DFT results

r2SCAN predicts that Ba2InRhO6 (Fm-3m, cubic) has an average spin moment per Rh atom including induced moments of 1.99 Bohr magnetons.

r2SCAN gives Zr3Ru4P4 (Immm, orthorhombic) a lightness (L*) of 75, an a* coordinate in CIELAB color space of 3, a b* coordinate in CIELAB colour space of 0.00 and a chroma (C*ab) of 3.

r2SCAN predicts that YZnAsO (R-3m, rhombohedral) has a calculated band gap Eg of 1.12 eV. When YZnAsO (P4/nmm) is measured, the band gap is 1.9 eV (optical).

r2SCAN+SOC predicts that electrons in the conduction band of RbLu(SO4)2 (P2/c, monoclinic) has a highest power factor normalised by the relaxation time at 300 K of 2.8 ×10¹⁰ W/(m K² s), a highest power factor normalised by the relaxation time at 600 K of 6.1 ×10¹⁰ W/(m K² s) and a highest power factor normalised by the relaxation time at 900 K of 10 ×10¹⁰ W/(m K² s).

HSE06 predicts that MnZrSe3 (P2_1/m, monoclinic) has a calculated min. direct gap of 0.93 eV.

r2SCAN+U predicts that Pb2CoTeO6 (P-1, triclinic) has a stiffness coefficient c11 of 222 GPa, a stiffness coefficient c12 of 105 GPa, a stiffness coefficient c13 of 96.2 GPa, a stiffness coefficient c22 of 208 GPa, a stiffness coefficient c23 of 100 GPa and a stiffness coefficient c33 of 213 GPa.

r2SCAN gives SrPd2As2 (P4/nmm, tetragonal) an EFG tensor eigenvalue Vzz for Sr of 0.14 ×10²¹ V/m², a strontium electric field gradient (EFG) asymmetry parameter of 0.00, a magnitude of e²qQ/h at the Sr site of 1.06 MHz and a highest nuclear quadrupole resonance frequency of strontium of 0.177 MHz.

r2SCAN+rVV10 shifted to the HSE06 gap predicts that ZrSeS (P2_1/m, monoclinic) has a n∞ of 3.06, a high-frequency relative permittivity of 9.33, a 589 nm refractive index of 4.31, a double refraction at long wavelengths of 0.480, a birefringence at a wavelength of 589 nm of 0.920 and an E_onset (direct absorption, α = 1/μm) of 2.00 eV.

r2SCAN+rVV10 predicts that In3Sn3Se8 (R-3m, rhombohedral) has a D(EF) of 0.48 per eV per atom.

r2SCAN gives the complex formed by a vacant Zn site and a vacant Zn site (Va_Zn–Va_Zn) in wurtzite zinc oxide (P6_3mc, hexagonal) (remark: the host may rearrange around v_Zn–v_Zn(0); the host may rearrange around v_Zn–v_Zn(-1)) a (-1/0) acceptor level above the valence band of 0.23 eV.

HSE06 gives Cs2Au2Sn (I-42d, tetragonal) a calculated min. direct gap of 0.92 eV and a calculated fundamental gap including spin–orbit effects of 0.84 eV.

r2SCAN with HSE06 band edges gives a vacant Ba site (Va_Ba) in BaSi7N10 (Pc, monoclinic) (remark: further charges may be stable) a ZPL of the conduction-band-to-defect transition (initial charge state -1) of 3.68 eV, a Franck–Condon shift for electron capture at charge -1 of 0.86 eV, a mean phonon energy of the q → q − 1 electron-capture transition with q = -1 of 90 meV, a classical electron capture barrier ΔEb (initial charge -1) of 2.29 eV, a PL band maximum ħω_max for radiative capture of a CBM electron in charge state -1 of 2.81 eV and a PL FWHM (300 K, electron capture, initial charge -1) of 0.68 eV.

r2SCAN gives Sr10Si10O (Immm) a 3p orbital population per Si atom (occupied states) of 3.6, a DOS-weighted average of E − EF over occupied Si 3p states of -2.61 eV, a 2p orbital population per O atom (occupied states) of 5.4 and a DOS-weighted average of E − EF over occupied O 2p states of -4.08 eV.

r2SCAN gives YScAgZn (F-43m) (remark: metallic, and in good metals electrons carry most of the heat) a bulk/shear modulus ratio of 2.47, a speed of longitudinal sound waves of 4.43 km s⁻¹, a transverse wave speed cT of 2.27 km s⁻¹, a Debye velocity of 2.54 km s⁻¹, a ΘD of 273 K and a theoretical minimum κL of 0.65 W/(m K).

r2SCAN+rVV10 gives rubidium calcium bromide (Pnma, orthorhombic) (at 300 K) a median phonon MFP for thermal transport of 2.9 nm, a median group velocity of heat-carrying phonons of 1.7 km s⁻¹ and a median relaxation time of heat-carrying phonons of 1.3 ps.

AM05 gives rubidium-intercalated graphite (RbC8) a cell length a of 4.962 angstrom, a b of 8.595 angstrom and a unit-cell edge length c of 22.424 angstrom. When RbC8 (Fddd) is measured, a = 4.94, c = 22.73 Å (KC8 type, on the paper's own axes).

r2SCAN+SOC gives BiMnSe2 (R-3m, rhombohedral) a mL(Mn) with spins along the c direction of 0.022 Bohr magnetons and a Mn orbital magnetic moment (spin quantization axis along a) of 0.023 Bohr magnetons.

r2SCAN predicts that Se substituting for P (next to 3 Ti and 3 V) in TiV3C2P2 (P3m1) (1 in 8) has a DOS within ~0.4 eV of EF of 0.402 states/eV per atom.

r2SCAN gives Ca2Sc3HfO8 (Pmn21) a crystal density of 5.21 g/cm^3, a signed distance to the hull of all other phases (positive above) of 64 meV per atom, a cohesive energy per atom of 6.80 eV/atom and a density of states at the Fermi level of 0.20 per eV per atom.

r2SCAN gives cesium thorate (C2/m, monoclinic) an E_hull of 0.0 meV per atom, a cohesive energy per atom of 5.33 eV/atom, a crystal density of 6.75 g/cm^3 and a formation energy E_f calculated with spin–orbit coupling (SOC) of -2.697 eV/atom. Experimentally, Cs2ThO3 (cubic) has a density of 6.349 g/cm³ (theoretical (X-ray) density).

r2SCAN gives Ti2AuN (R-3m) a density of states at the Fermi level with spin-orbit coupling of 0.27 per eV per atom.

PBEsol predicts that RbKCl2 (Fm-3m, cubic) has a volume per atom of 27.6 A^3/atom.

r2SCAN predicts that Sr3Ni2Ga3 (C2/m, monoclinic) has a D(EF) of 0.47 per eV per atom.

r2SCAN+U gives Bi2ZnNiO6 (P2_1/c, monoclinic) a ⟨q_Bader⟩(Bi) of 2.17 e, a ⟨q_Bader⟩(Zn) of 1.36 e, a ⟨q_Bader⟩(Ni) of 1.35 e and a ⟨q_Bader⟩(O) of -1.17 e.